We ran DFT-PBEsol on B1 NaBr (shear strain of +2.25% between the [110] and [001] directions) and found that its lowest zone-center optical phonon frequency (negative if imaginary) is 137.1 cm-1.

We ran DFT-r2SCAN on tetragonal Cu2CaAs2 (space group I4/mmm) and found that its real part of the dielectric function at 633 nm is -1.6 and its optical dielectric constant (imaginary part, 633 nm) is 8.9.

When InGeAsS (space group P3m1) is calculated with r2SCAN+rVV10 (remark: without LO-TO splitting), the maximum zone-center phonon frequency (no LO-TO splitting) is 298 cm-1.

We ran r2SCAN+U on cubic CrLiO2 (space group Fd-3m) and found that its formation energy per atom is -2.41 eV per atom.

We ran HSE06+SOC on Si0.03125Ge0.96875/Si0.125Ge0.875 on Si(110) and found that its conduction band offset (Si0.125Ge0.875 relative to Si0.03125Ge0.96875) is -0.0112 eV and its theoretical bandgap of Si0.125Ge0.875 is 0.328 eV.

Measurements on SrBr2 (P4/n) find a volume of 32.22 Å³/atom (diffraction). When beta-SrBr2 (space group Fm-3m) is calculated with DFT-r2SCAN, the volume is 33.8 Å³ per atom.

When C8H4N2 (space group P21/c) (at 2 GPa) is calculated with DD-RSH-CAM, the theoretical direct band gap is 5.344 eV.

When cubic CrTlCs2F6 (space group Fm-3m) is calculated with r2SCAN+U, the ⟨V_Bader⟩(Cs) is 34.4 Å³, the ⟨V_Bader⟩(Tl) is 26.3 Å³, the ⟨V_Bader⟩(Cr) is 7.5 Å³ and the ⟨V_Bader⟩(F) is 15.1 Å³.

When Ag2F (01-11) (P-3m1) on Cu2SiS3 (010) (Cc) is calculated with r2SCAN+rVV10 with HSE06 band edges (remark: this method failed a lab check: a barrier's change between two metals on one substrate), the Schottky barrier Φ_n is 1.70 eV and the Schottky barrier Φ_p is 0.81 eV.

We ran DFT-HSE06 on trigonal BiMg3Sb (space group P3m1) and found that its optical permittivity ε_opt is 13.3, its refractive index is 3.64, its birefringence is 0.248, its optical reflectivity at photon energies below E_g is 0.324 and its optical polarizability is 25.6 Å³ per formula unit.

When monoclinic ZrCs2Cl4Br2 (space group C2/m) is calculated with DFT-r2SCAN, the volume is 33.2 Å³ per atom.

When monoclinic Sn4Pt2Pd (space group C2/m) is calculated with DFT-r2SCAN, the number of electrons in occupied 5p states per Sn atom is 2.5 and the barycentre of the filled part of the Sn 5p band referenced to the Fermi energy is -3.41 eV.